DFT results

GGA-PBEsol gives B1 RbF an electron effective mass of 0.47 electron masses.
DFT-LDA predicts that ZnO (ε_biax = +3.6% in the (0001) plane) has an electron effective mass of 0.14 electron masses. In the lab, unstrained ZnO (P63mc) shows an electron mass of 0.24 mₑ.
GGA-PBEsol gives MgZn2Se3 [No. 119] an electron effective mass of 0.12 electron masses.
r²SCAN gives YZn3N3 [P63/m] an electron effective mass of 0.26 electron masses.
GGA-PBEsol gives Cs3Bi [No. 225] an electron effective mass of 0.12 electron masses.
PW91+SOC predicts that InScN2 [No. 115] has an electron effective mass of 0.27 electron masses.
r²SCAN predicts that InAlS2 [No. 122] has an electron effective mass of 0.46 electron masses.
GGA-PBEsol predicts that antifluorite Rb2S [Fm-3m] (+0.8% biaxial strain in the (001) plane) has an electron effective mass of 0.34 electron masses.
r²SCAN+rVV10 predicts that Sr2CaH6 [P-3m1] has an electron effective mass of 0.53 electron masses.
DFT-LDA gives InAl2P2As [No. 156] an electron effective mass of 0.34 electron masses.
GGA-PBEsol predicts that marcasite-type OsP2 [Pnnm] has an electron effective mass of 0.74 electron masses.
r²SCAN predicts that GaAlN2 [No. 160] (ε_biax = -0.8% in the (0001) plane) has an electron effective mass of 0.24 electron masses.
PW91 predicts that hexagonal La2O2S [P-3m1] (+4.5% biaxial strain in the (0001) plane, other dimensions held) has an electron effective mass of 1.02 electron masses.
optB88-vdW gives Na2O [Fm-3m] (-1% uniaxial strain along [001]) an electron effective mass of 0.34 electron masses.
GGA-PBE predicts that InScGaAlO6 [No. 146] has an electron effective mass of 0.36 electron masses.
DFT-LDA predicts that Cs4SnTeS3 [No. 9] has an electron effective mass of 0.42 electron masses.
r²SCAN gives Cd6PtO8 [Fm-3m] an electron effective mass of 0.22 electron masses.
rev-vdW-DF2 predicts that zinc-blende ZnS [F-43m] (-0.8% biaxial strain in the (001) plane) has an electron effective mass of 0.17 electron masses. In the lab, unstrained ZnS (zincblende, F-43m) shows an electron mass of 0.34 m_e (average mass at zone centre).
GGA-PBE predicts that MgZnO2 [P4/mmm] (-1.2% biaxial strain in the (001) plane) has an electron effective mass of 0.25 electron masses.
LDA+U gives MgZnTe2 [P63mc] an electron effective mass of 0.11 electron masses.
GGA-PBEsol gives SnGe3Si2N8 [No. 6] (-0.5% uniaxial deformation along [100]) an electron effective mass of 0.31 electron masses.
WC predicts that c-BN has an electron effective mass of 0.38 electron masses.
vdW-DF-cx predicts that cubic SrF2 [No. 225] (+1.5% biaxial strain in (110), no Poisson relaxation) has an electron effective mass of 0.51 electron masses.
DFT-LDA gives GaSb (under an applied pressure of 4 GPa) an electron effective mass of 0.12 electron masses. When GaSb (cubic (Td), F-43m) at ambient pressure is measured, the electron mass is 0.042 m_e (single crystal).
r²SCAN+D3(BJ) predicts that InGaAlP3 [P3m1] (+2.4% uniaxial strain along [0001], other dimensions held) has an electron effective mass of 0.14 electron masses.
r²SCAN+rVV10 predicts that InSn2I5 [I4/mcm] has an electron effective mass of 0.33 electron masses.
GGA-PBEsol gives macedonite (PbTiO3) (ε_biax = -2% in the (001) plane) (remark: doubtful) an electron effective mass of 0.92 electron masses.
r²SCAN gives HfSnSi2O8 [No. 143] (under an applied pressure of 4 GPa) an electron effective mass of 0.85 electron masses.
DFT-LDA gives CdS [P63mc] (on the lattice of CdSe) an electron effective mass of 0.08 electron masses. In the lab, unstrained CdS (P63mc) shows an electron mass of 0.2 m_e (at Γ).
GGA-PBEsol predicts that B1 LiCl has an electron effective mass of 0.46 electron masses.
rSCAN predicts that AlBNP [No. 156] (+0.5% uniaxial deformation along [11-20]) has an electron effective mass of 0.42 electron masses.
GGA-PBEsol gives MgFBr [No. 194] an electron effective mass of 0.37 electron masses.